DFT results

[r2SCAN meta-GGA] tetragonal CuNpOP (P4/nmm): formation enthalpy = -1.90 eV/atom
[rVV10] Re2SSeTe2 (R3m): formation enthalpy = 0.07 eV/atom
[TM] monoclinic ordered Hf0.25Zr0.75Ge (Cm) (remark: doubtful: it includes the strain energy of another functional's geometry): formation enthalpy = -0.92 eV/atom
[r2SCAN meta-GGA] orthorhombic La2NiSrTe5 (Pnma): formation enthalpy = -1.41 eV/atom
[r²SCAN+rVV10] Sr6Pb2O (P21/c): formation enthalpy = -1.12 eV/atom
[r2SCAN meta-GGA] Sr2Ag4In3 (Cmce): formation enthalpy = -0.31 eV/atom
[r2SCAN meta-GGA] CuBeAlWN4 (I-4): formation enthalpy = -0.77 eV/atom
[r2SCAN meta-GGA] tetragonal AlRu3Ti2 (P4/mmm): formation enthalpy = -0.84 eV/atom
[r2SCAN meta-GGA] tetragonal BiInPt2Ti2 (I-42d): formation enthalpy = -0.73 eV/atom
[DFT-LDA] CsRb3H4Po4 (Imm2): formation enthalpy = -0.54 eV/atom
[HSE06 hybrid DFT] orthorhombic CuNZr3 (Pmmm): formation enthalpy = -0.69 eV/atom
[r2SCAN meta-GGA] tetragonal AgGaSr2 (P4/mmm): formation enthalpy = -0.30 eV/atom
[HSE06 hybrid DFT] tetragonal AlRh (P4/mmm) (remark: doubtful: it includes the strain energy of another functional's geometry): formation enthalpy = -1.36 eV/atom; vs measured: AlRh (Pm-3m): formation enthalpy = -212.7 kJ/mol, or -1.102 eV/atom (powder, direct synthesis calorimetry)
[r2SCAN meta-GGA] tetragonal La3MgN3 (P4/mmm): formation enthalpy = -1.25 eV/atom
[MACE-MPA-0 (machine-learned potential)] orthorhombic CuRhZr2 (Cmmm), superlattice with a 2 + 2 repeat: formation enthalpy = -0.45 eV/atom
[r2SCAN meta-GGA] ScMgPd4Sn2 (R-3m): formation enthalpy = -0.77 eV/atom
[DFT (PBEsol)] tetragonal Ni2RuW (P4/mmm): formation enthalpy = -0.06 eV/atom
[HSE06 hybrid DFT] hexagonal CsS2Y (P63/mmc) (remark: doubtful: it includes the strain energy of another functional's geometry): formation enthalpy = -2.03 eV/atom
[PET-OMat-S (machine-learned potential)] monoclinic AsIn2Mg4N8P (Pm): formation enthalpy = -0.56 eV/atom
[r2SCAN meta-GGA] tetragonal AsGe2Sc5 (I4/mcm): formation enthalpy = -0.93 eV/atom
[SevenNet-l3i5 (machine-learned potential)] orthorhombic Co2MoPt4W (Amm2), superlattice with a 1 + 1 repeat: formation enthalpy = -0.26 eV/atom
[r2SCAN meta-GGA] monoclinic BaO7W2 (P21/c): formation enthalpy = -2.60 eV/atom
[DFT (PBEsol)] chalcopyrite BeN2Si (I-42d): formation enthalpy = -1.30 eV/atom
[r2SCAN meta-GGA] orthorhombic Ge2Sc5Te2 (Cmce): formation enthalpy = -1.10 eV/atom